compound & symmetry & method & remark & result & experiment \\
\hline
angelellite (Fe4As2O11) & - & DFT-HSE06 & not the ground state & calculated largest energy gap near the Fermi level 2.481 eV; calculated energy of the lowest unoccupied state relative to the highest occupied state 2.481 eV; largest atomic spin magnetic moment 4.157 Bohr magnetons & ordered moment = 3.34 μB (for Fe, neutron powder diffraction) \\
monoclinic PuRb3Br7 & Cm, #8 & r2SCAN+rVV10 & - & formation enthalpy -1.8 eV/atom & - \\
LiScCr2O8 & I-4m2 & DFT-HSE06 & - & calculated minimum direct energy gap 3.13 eV; calculated band gap with SOC 3.13 eV & - \\
orthorhombic LuLa3Se6 & Pnnm, #58 & rev-vdW-DF2 & - & calculated minimum direct energy gap 0.36 eV & band gap = 1.26 eV (powder, diffuse reflectance) \\
La2Ga3Al & Fmmm & DFT-r2SCAN & - & lanthanum 5d occupation number per atom 2.0; centre of gravity of the occupied La 5d states with respect to the Fermi energy -1.65 eV; lanthanum 4f occupation number per atom 0.1; centre of gravity of the occupied La 4f states with respect to the Fermi energy -1.42 eV; gallium 4s occupation number per atom 1.0; centre of gravity of the occupied Ga 4s states with respect to the Fermi energy -6.62 eV & - \\
tetragonal Mg4LaCa5 & P4/mmm, #123 & DFT-r2SCAN & - & avg. Bader charge (Ca) 1.16 e; avg. Bader charge (La) -0.68 e; avg. Bader charge (Mg) -1.28 e & - \\
YCuSe2 & P3m1 & DFT (LDA) & - & lowest ω_opt(Γ) (< 0 if imaginary) 87.10 cm-1 & - \\
Ta2Ru5AlB2 & P4/mbm & DFT-r2SCAN & - & elastic constant C11 497 GPa; elastic constant C12 193 GPa; elastic constant C13 172 GPa; elastic constant C33 511 GPa; elastic constant C44 154 GPa; elastic constant C66 177 GPa & - \\
2H-VTe2 & - & rVV10 & without LO-TO splitting & highest phonon wavenumber at q = 0 (without LO–TO splitting) 267 cm-1 & - \\
rhombohedral Hf5Ga2N3 & R-3m, #166 & DFT-r2SCAN & - & plasma energy ħω_p 3.36 eV; √⟨v_F²⟩ 4.62 ×10⁵ m/s; λ × ρ0 20.9 ×10⁻¹⁶ Ω m²; ħω_p,min 2.99 eV; highest plasma frequency ωp in any direction 3.53 eV; resistivity scaling figure of merit ρλ for the best axis 18.9 ×10⁻¹⁶ Ω m² & - \\
BaHg2TcF8 & P-1 & DFT-r2SCAN & - & net magnetization 0.0 μB per atom & - \\
monoclinic ZrO2 & P2_1/m, #11 & DFT-r2SCAN & - & average volume per atom 13 Å³ per atom & ZrO2 (P21/c): volume = 11.74 Å³/atom (diffraction) \\
monoclinic C12H8N4O14Pr2 & C2/c, #15 & r2SCAN+rVV10 & - & K0 27 GPa & - \\
KCN7 & P21/c & r2SCAN+SOC & - & spin splitting of the valence band 0.00 meV; valence-band spin-splitting strength αv 0.00 eV Å; magnitude of the conduction-band spin splitting 0.00 meV; CB spin-splitting coefficient α 0.00 eV Å & - \\
covellite CuS & - & HSE06+SOC & - & thermopower S (undoped, T = 300 K) 4 uV/K; thermopower S (undoped, T = 600 K) 9 uV/K; thermopower S (undoped, T = 900 K) 15 uV/K & - \\
diamond(100)/Y2Au interface & - & r2SCAN with HSE06 band edges & this method failed its lab check & n-type SBH 4.39 eV; p-type SBH 0.91 eV & - \\
MgTi4SnC2 & P-6m2 & DFT-r2SCAN & - & Ti 3d projected DOS at the Fermi level (states/eV per Ti atom) 0.55; Sn 5s projected DOS at the Fermi level (states/eV per Sn atom) 0.015; Sn 5p projected DOS at the Fermi level (states/eV per Sn atom) 0.11; C 2p projected DOS at the Fermi level (states/eV per C atom) 0.035 & - \\
MgCu2-type YPt2(111) on top of orthorhombic Ag2SeO4(001) & - & r2SCAN+rVV10 & this method failed a lab check: work of separation & work of interfacial separation 4.54 J/m2 & - \\
orthorhombic SnIn2ZnN4 & Pmn2_1, #31 & r2SCAN+rVV10 & - & average volume per atom 14 Å³ per atom & - \\
non-crystalline 60.3SiO2–33.9MgO–5.8Sc2O3 (mol%) & - & DFT-r2SCAN & a learned potential made the glass & formation energy per atom -3.003 eV/atom & - \\
orthorhombic LaYO3(100)/sulvanite-type Cu3TaTe4(110) & - & r2SCAN+rVV10 with HSE06 band edges & - & valence band discontinuity ΔEv (positive if higher in LaYO3) -2.02 eV; conduction band discontinuity ΔEc (positive if higher in LaYO3) 2.70 eV & - \\
hexagonal OsNa2O4 & P-62m, #189 & r2SCAN+SOC & The undoped crystal's own electrons and holes change the coefficient by 10 μV/K or more up to 10¹⁹ per cm³ at 600 K and up to 10²⁰ at 900 K, and the second set's often at heavier doping and lower temperature too. Those values hang on the gap, and on giving electrons and holes the same relaxation time. r2SCAN usually makes a gap too narrow. HSE06 gives these bands a gap of 1.79 eV & intrinsic Saa(300 K) 244 uV/K; intrinsic c-axis thermopower at 300 K 927 uV/K; intrinsic c-axis thermopower at 600 K 532 uV/K; intrinsic c-axis thermopower at 900 K 396 uV/K & - \\
tetragonal Sn4Ga5In & P4/mmm, #123 & DFT-r2SCAN & - & ρ × λ (worst axis) 7.53 ×10⁻¹⁶ Ω m² & - \\
monoclinic Tl4GeS4 & Cc, #9 & r2SCAN+SOC & - & thermoelectric power of the undoped crystal along its lowest-resistivity direction at 900 K 30 uV/K; Seebeck coefficient α without doping (second most conductive axis, T = 900 K) -694 uV/K; intrinsic Seebeck coefficient along the least conductive principal axis at 900 K -464 uV/K & - \\